r2SCAN+D3(BJ) gives V2CAs2 (space group R-3m) (+0.75% biaxial strain in the (0001) plane) a lattice constant a of 2.991 Å, a lattice constant c of 28.48 Å, a density of 5.955 g/cm³, a mean distance to the nearest neighbour of 2.257 Å, a shortest distance from As to its first shell of neighbours of 2.579 Å and a longest distance from As to its first shell of neighbours of 2.579 Å.

r²SCAN gives Si3C (space group P3m1) (at 15 GPa) (remark: doubtful) a lattice constant a of 3.203 Å, a lattice constant c of 5.861 Å and a change in volume of -11.53 %.

r²SCAN gives monoclinic Ca₄Mg₂As₂BiSb (space group No. 8) (uniaxially strained by +0.5% along [001]) a lattice constant a of 16.59 Å, a lattice constant b of 4.424 Å, a lattice constant c of 7.764 Å, a density of 4.020 g/cm³, a mean distance to the nearest neighbour of 2.831 Å and a shortest distance from Bi to its first shell of neighbours of 2.952 Å.

r²SCAN gives cubic PtTl₂Cl₆ (space group No. 225) a lattice constant a of 9.844 Å, a density of 5.685 g/cm³, a mean distance to the nearest neighbour of 2.586 Å and a mean distance from Cl to its nearest neighbour of 2.330 Å. Experimentally, PtTl2Cl6 (Fm-3m) has a = 9.78 Å (K2PtCl6 type (J1_1)) and a density of 5.76 g/cm³ (290 K).

r²SCAN gives orthorhombic Ga₃In₅As₈ (space group No. 25) a lattice constant a of 4.196 Å, a lattice constant b of 8.396 Å, a lattice constant c of 11.93 Å, a density of 5.462 g/cm³ and a mean distance to the nearest neighbour of 2.533 Å.

r²SCAN predicts that triclinic Ga₂ZnSeSTe₂ (space group No. 1) (biaxial ε∥ = -1%, (100) plane) has a lattice constant a of 5.725 Å, a lattice constant b of 5.738 Å, a lattice constant c of 6.795 Å, a density of 5.145 g/cm³, a mean distance to the nearest neighbour of 2.420 Å and a shortest distance from S to its first shell of neighbours of 2.307 Å.

GGA-PBEsol predicts that A15 V3Pt (space group Pm-3n) has a lattice constant a of 4.764 Å, a density of 10.68 g/cm³, a mean distance to the nearest neighbour of 2.453 Å and a mean distance from V to its 14 nearest neighbours of 2.769 Å. Experimentally, it has a = 4.808 Å (cubic).

GGA-PBE predicts that stannite Cu2ZnGeSe4 (space group I-42m) has a lattice constant a of 5.660 Å and a lattice constant c of 11.308 Å. When it is measured, a = 5.61, c = 11.047 Å (stannite, 300 K).

GGA-PBEsol predicts that SrP6 (space group Fddd) (at 4 GPa) has a lattice constant a of 5.081 Å, a lattice constant b of 10.73 Å, a lattice constant c of 18.75 Å, a density of 3.553 g/cm³, a mean distance to the nearest neighbour of 2.357 Å and a shortest distance from Sr to its first shell of neighbours of 2.933 Å.

r2SCAN+D3 predicts that orthorhombic Rb₄GeP₄Se₁₂ (space group No. 29) has a lattice constant a of 14.131 Å, a lattice constant b of 7.313 Å and a lattice constant c of 24.303 Å. In the lab, it shows a = 14.188, b = 7.357, c = 24.291 Å (293 K, diffraction, on the paper's own axes).

r²SCAN predicts that orthorhombic SnCd₂O₄ (space group No. 55) (uniaxially strained by +2.25% along [001]) has a lattice constant a of 5.572 Å, a lattice constant b of 9.823 Å, a lattice constant c of 3.272 Å, a density of 7.558 g/cm³, a mean distance to the nearest neighbour of 2.130 Å and a shortest distance from O to its first shell of neighbours of 2.042 Å. As measured, SnCd2O4 (Pbam) has a = 5.546, b = 9.888, c = 3.193 Å (diffraction, on the paper's own axes).

HSE predicts that monoclinic WNiO₄ (space group No. 13) (uniaxially strained by +3% along [010]) has a lattice constant a of 4.565 Å, a lattice constant b of 5.844 Å, a lattice constant c of 4.883 Å, a density of 7.815 g/cm³, a mean distance to the nearest neighbour of 1.871 Å and a shortest distance from O to its first shell of neighbours of 1.797 Å. Experimentally, WNiO4 (P2/c) has a = 4.6, b = 5.666, c = 4.912 Å (powder X-ray diffraction, on the paper's own axes).

GGA-PBEsol gives HfZrO4 (space group I41/a) (-1% biaxial strain in the (001) plane) a lattice constant a of 4.998 Å, a lattice constant c of 10.35 Å, a density of 8.571 g/cm³, a mean distance to the nearest neighbour of 2.050 Å, a shortest distance from Hf to its first shell of neighbours of 2.047 Å and a longest distance from Hf to its first shell of neighbours of 2.047 Å.

revTPSS gives cubic TaTl₃S₄ (space group No. 217) a lattice constant a of 7.684 Å. Measurements on it find a = 7.67 Å (diffraction).

r²SCAN predicts that orthorhombic Al₂Ni₂PtCu (space group No. 38) has a lattice constant a of 3.608 Å, a lattice constant b of 3.735 Å, a lattice constant c of 11.10 Å, a density of 9.547 g/cm³, a mean distance to the nearest neighbour of 2.526 Å and a shortest distance from Cu to its first shell of neighbours of 2.541 Å.

r²SCAN predicts that tetragonal Pb₄SbAsBr₂ (space group No. 119) (biaxial ε∥ = +1.5%, (001) plane) has a lattice constant a of 6.429 Å, a lattice constant c of 13.02 Å, a density of 7.312 g/cm³, a mean distance to the nearest neighbour of 3.000 Å, a shortest distance from As to its first shell of neighbours of 2.825 Å and a longest distance from As to its first shell of neighbours of 3.223 Å.

r²SCAN predicts that hexagonal SrTe (space group No. 194) (uniaxially strained by +1.2% along [11-20]) has a lattice constant a of 4.664 Å, a lattice constant c of 8.099 Å, a density of 4.647 g/cm³, a mean distance to the nearest neighbour of 3.372 Å, a shortest distance from Te to its first shell of neighbours of 3.372 Å and a longest distance from Te to its first shell of neighbours of 3.381 Å. When unstrained SrTe (rock-salt, Fm-3m) is measured, the density is 4.83 g/cm³.

HSE06+D3 gives rhombohedral CGa₄Cl₆O (space group No. 160) (at a pressure of 1 GPa) a lattice constant a of 12.18 Å, a lattice constant c of 6.937 Å, a density of 2.903 g/cm³ and a mean distance to the nearest neighbour of 1.985 Å.

revPBE gives pyrite-type NiSe₂ a lattice constant a of 5.994 Å. In experiments on it, a = 5.95 Å (pyrite type).

r²SCAN predicts that cubic ZnCuPt₂ (space group No. 225) has a lattice constant a of 6.028 Å, a density of 15.74 g/cm³ and a mean distance to the nearest neighbour of 2.610 Å.

vdW-DF2 predicts that CsBiGeS4 (space group P21/c) has a lattice constant a of 6.906 Å, a lattice constant b of 7.187 Å, a lattice constant c of 19.695 Å and a cell angle β of 112.89 degrees.

r²SCAN predicts that tetragonal Al₂In₃P₅ (space group No. 119) has a lattice constant a of 4.050 Å, a lattice constant c of 28.70 Å, a density of 3.904 g/cm³ and a mean distance to the nearest neighbour of 2.467 Å.

AM05 predicts that monoclinic CuP₂ (space group No. 14) has a lattice constant a of 5.741 Å, a lattice constant b of 4.758 Å, a lattice constant c of 7.429 Å and a cell angle β of 112.83 degrees. In the lab, it shows a = 5.8, b = 4.806, c = 7.526 Å (X-ray diffraction, on the paper's own axes).

r2SCAN+rVV10 predicts that orthorhombic InBiBa₂S₅ (space group No. 36) has a lattice constant a of 4.173 Å, a lattice constant b of 18.319 Å and a lattice constant c of 12.796 Å. Measurements on InBiBa2S5 (Cmc21) find a = 4.253, b = 18.252, c = 12.685 Å (293 K, diffraction, on the paper's own axes).